Measured properties

By experiment, one obtains for H6C5N4O (P21/c, 64 atoms per cell, 100 K, diffraction) a unit cell volume of 593.8 Å³.
By experiment, one obtains for NH4BPO4F (cubic, P213, 48 atoms per cell) a unit cell volume of 437.5 Å³.
By experiment, one obtains for NdVO4 (zircon, I41/amd, 24 atoms per cell, powder XRD Rietveld) a unit cell volume of 345.9 Å³.
Measurements on YInAu (P-62m, Z = 3, diffraction) yield a unit cell volume of 200.1 Å³.
Measurements on AgAlTe2 (chalcopyrite, I-42d, Z = 4, 298 K) yield a unit cell volume of 471.7 Å³.
Measurements on Pu5Ru3 (W5Si3 type, I4/mcm, Z = 4, X-ray diffraction) yield a unit cell volume of 666.5 Å³.
By experiment, one obtains for Cs2ZrAg2Te4 (C222, Z = 2, diffraction) a unit cell volume of 643.2 Å³.
By experiment, one obtains for TbPO4 (I41/amd, Z = 4, diffraction) a unit cell volume of 291.1 Å³.
By experiment, one obtains for BS (rhombohedral, gamma-GaS type, R3m, hexagonal axes, Z = 6, hexagonal setting, powder X-ray diffraction) a unit cell volume of 164.7 Å³.
By experiment, one obtains for MnGe (cubic B20, P213, 8 atoms per cell, 1.8 K, neutron powder diffraction) a unit cell volume of 109.2 Å³.
By experiment, one obtains for Gd4CdPt (F-43m, Z = 16, Guinier powder X-ray diffraction) a unit cell volume of 2622 Å³.
By experiment, one obtains for Cs3Re3S4I4 (Fm-3m, 112 atoms per cell, diffraction) a unit cell volume of 3976 Å³.
By experiment, one obtains for YbHg (Pm-3m, 2 atoms per cell, diffraction) a unit cell volume of 52.1 Å³.
Measurements on Na (bcc, Im-3m, 2 atoms per cell) yield a unit cell volume of 75.96 Å³.
Measurements on CaP2H6O9 (P-1, Z = 2, diffraction) yield a unit cell volume of 376.8 Å³.
By experiment, one obtains for SrSnP2O8 (C2/c, Z = 4, 293 K, diffraction) a unit cell volume of 634.9 Å³.